formula & symmetry & case & theory & result & observed \\
\hline
iron oxide Fe$_3$O$_4$ & C2/m & - & r2SCAN+U & formation energy -1.6 eV per atom & Fe3O4 (magnetite, α, Fd-3m): formation enthalpy = -1118.4 kJ/mol (298 K) \\
RaHBr & Pnma & - & r²SCAN & highest vibration at Γ, without the longitudinal shift 766 cm⁻¹; frequency of the strongest infrared line 679 cm⁻¹; share of the strongest infrared line in the strength of all 35 %; strength of the strongest infrared line 1330 km/mol per formula unit; strength per volume of all the infrared lines 46.79 km/mol per Å³ & - \\
Mg2Si & Fm-3m & - & HSE06 & theoretical smallest direct gap 2.629 eV & smallest direct gap = 2.1 eV (fluorite, Γ15 to Γ1 transition, from optical spectra) \\
LaGe2 & P6/mmm & - & GGA-PBEsol & volume 23 Å³ per atom & - \\
anti-CdI2-type Ag$_2$F & - & - & PBE+D3(BJ) & theoretical band gap 0.0 eV & band gap = 0 eV (a metal, no gap) \\
In & I4/mmm & - & GGA-PBEsol & bulk modulus 45 GPa & bulk modulus = 41.6 GPa (tetragonal, single crystal, 298 K, Reuss value from single-crystal elastic constants) \\
Ti$_2$Au$_2$Cd$_5$ intermetallic & I4/mmm & - & r2SCAN+rVV10 & highest plasma frequency of any direction 5.90 eV; difference between the highest and the lowest plasma frequency 2.85 eV & - \\
Ni$_2$PdZn$_2$ intermetallic & I4/mmm & - & r²SCAN & spin polarisation of the current, negative for the minority spin 0.0 %; lowest plasma frequency of any direction 5.19 eV; highest plasma frequency of any direction 5.48 eV; resistivity times mean free path 9.7 10⁻¹⁶ Ω m²; resistivity times mean free path, along the best axis 9.7 10⁻¹⁶ Ω m²; resistivity times mean free path, along the worst axis 9.8 10⁻¹⁶ Ω m² & - \\
Si: silicon with 1 As and 3 Si added, in charge state +2, structure 858849 & - & - & r²SCAN & energy from the start -2.37 eV & - \\
orthorhombic CaHfO$_3$ & - & - & r2SCAN+rVV10 & density 7.03 g/cm³; energy above competing phases -38 meV/atom; cohesive energy 7.20 eV/atom & - \\
1T-HfS2 & P-3m1 & +1.12% shear strain between [1-100] and [0001] & PBE+D3(BJ) & static dielectric constant 30 & unstrained HfS2 (CdI2 type, P-3m1): static permittivity = 23.1 (in the basal plane, 298 K, infrared reflectance) \\
CuGa2Ge2P5 & C2 & - & HSE06 & theoretical band gap 1.5 eV & - \\